Computed values

PbOsTaLi (F4̄3m)
functional: r2SCAN
V/N: 16.4 Å³/atom

Ni₆MgSc₁₂ (Im3̄)
functional: r2SCAN
V/N: 19.6 Å³/atom

Zr9W4Ni (P63/mmc)
functional: r2SCAN
V/N: 20.3 Å³/atom

rock-salt NdN
functional: BEEF-vdW
V/N: 17.4 Å³/atom
expt.: volume = 16.90 Å³/atom (diffraction)

SnZn₂Ir₄Fe (P4/mmm)
functional: r2SCAN
V/N: 14.3 Å³/atom

Bi₂Nb (I4/mcm)
functional: r2SCAN+rVV10
V/N: 24.4 Å³/atom

NbVReMoB4 (Amm2), +1% biaxial strain in the (100) plane
functional: PET-OMAD-S (machine-learned potential)
V/N: 10.1 Å³/atom

Zn₃MgBa₄Ge₄ (I4̄2m)
functional: r2SCAN
V/N: 26.9 Å³/atom

In5SnSb3Te (P1)
functional: r2SCAN+D3(BJ)-ATM
V/N: 35.3 Å³/atom

Os₂YK₃O₉ (P3̄m1)
functional: r2SCAN
V/N: 13.1 Å³/atom

B-type Sm₂O₃
functional: PET-OMat (a learned potential that was trained on PBE), at its own relaxed structure and not DFT's
V/N: 15.2 Å³/atom
expt.: volume = 14.97 Å³/atom (diffraction)

CrZnO2 (R-3m)
functional: PET-OMat-S (machine-learned potential)
V/N: 12.2 Å³/atom

Ru₂BaSiP (I4mm)
functional: r2SCAN
V/N: 20.2 Å³/atom

Ni₂PdPtMn₂ (P4/mmm)
functional: PBEsol
V/N: 12.9 Å³/atom

Nb3Pd (Cmmm)
functional: PBEsol
V/N: 16.7 Å³/atom

Cu₀.₂₅₄Pt₀.₇₄₆ (Fm3̄m), substitutionally disordered alloy
functional: r2SCAN
V/N: 14.5 Å³/atom

Ag3PS4 (Pmn21)
functional: PBEsol
V/N: 20.6 Å³/atom
expt.: volume = 21.32 Å³/atom (diffraction)

RuFeBr₆ (Cm)
functional: r2SCAN+U+rVV10
V/N: 27.5 Å³/atom

FeNi12Cu3 (P4/mmm)
functional: r2SCAN
V/N: 10.7 Å³/atom

InSbS₄ (P2/m)
functional: r2SCAN+rVV10
V/N: 23.0 Å³/atom

Ga4V2O9 (P-3c1)
functional: HSE06
V/N: 9.8 Å³/atom

ordered Cd₀.₂₅Zn₀.₇₅O (P4̄m2)
functional: revTPSS
V/N: 13.0 Å³/atom

MgCaSb (I4/mmm), uniaxial [001] strain of -1%
functional: PET-OMat-S (machine-learned potential)
V/N: 26.8 Å³/atom

MgZn3STe3 (Amm2), -1% uniaxial strain along [100]
functional: HSE06
V/N: 27.5 Å³/atom